First-principles data

| Crystal | Symmetry | Case | Theory | Remark | Result | lab value |
|---|---|---|---|---|---|---|
| C40 CrSi2 | #180 | - | r²SCAN | - | convex hull distance ΔE_hull 21 meV atom⁻¹; cohesive energy 4.52 eV/atom; crystal density 5.17 g/cm³ | density = 4.9 g/cm³ |
| Al1 Cu2 Ti1 | #225 | (110) surface | r²SCAN | - | surface energy σ 1.96 J/m^2 | - |
| As4 Ba4 Ti1 | #218 | gap: HSE06, wavelength: 589, thickness: 500 | an independent-particle absorption spectrum (r2SCAN, shifted to HSE06's gap) | - | calculated energy of the absorption threshold above the fundamental gap 0.02 eV; n at 589 nm 3.64; double refraction for 589 nm light 0.000 | - |
| Ge4 S2 Se1 Sn4 Te5 | #10 | - | SCAN | doubtful: it includes the strain energy of another functional's geometry | formation energy per atom -0.13 eV/atom | - |
| Al1 C1 O1 Y1 | #186 | - | r²SCAN | - | lowest Γ-point phonon frequency excluding acoustic modes (imaginary reported as negative) 105.7 cm⁻¹; ⟨ε_∞⟩ 6.726; orientationally averaged refractive index in the long-wavelength limit 2.594; birefringence Δn (n_e − n_o) -0.343 | - |
| amorphous Al50N50 | - | Li_i, mean of the individual site values | HSE | this method failed its lab check in oxides; a learned potential made the glass; the carrier often lies away from the defect | charge-state transition level (+1/0) referenced to the VBM 2.99 eV; charge-state transition level (+1/0) under the CBM 0.53 eV | - |
| BaBi2B4O10 | P21/c | Bi vacancy, site 4e at 0.27 0.65 0.63 | r2SCAN with HSE06 band edges | - | charge-state transition level (+2/+1) referenced to the VBM 0.68 eV; charge-state transition level (+2/+1) under the CBM 4.02 eV; charge-state transition level (-2/-3) referenced to the VBM 2.38 eV; charge-state transition level (-2/-3) under the CBM 2.32 eV | - |
| Ba6PdAs2 | C2/m | - | r2SCAN+rVV10 | - | energy of exfoliation 34.1 meV/Å²; E_exf 218 meV atom⁻¹; N(E_F) of the monolayer 0.58 per eV per atom; work function W of the 2D sheet 2.76 eV; monolayer total magnetic moment 0.30 μB per formula unit | - |
| As2 Hf1 Nb1 Si2 | #99 | - | GGA-PBEsol | - | lowest Γ-point phonon frequency excluding acoustic modes (imaginary reported as negative) 104.7 cm⁻¹; phonon contribution to the basal-plane electrical resistivity at room temperature 14.47 μΩ-cm; 300 K lattice-scattering resistivity along c 67.04 μΩ-cm; λ_e-ph 0.226; electronic MFP λ_e (T = 300 K) 12.86 nm | - |
| Fe1 Pd5 Pt6 | #65 | - | r²SCAN | - | calculated fundamental gap including spin–orbit effects 0.00 eV | - |
| Y5Sn3 | P63/mcm | - | HSE | - | formation energy per atom -0.88 eV/atom | formation enthalpy = -0.7545 eV/atom (calorimetry) |
| Ti5VC6 | C2/m | neutral V vacancy, V-rich | r²SCAN | - | defect formation energy 5.77 eV | - |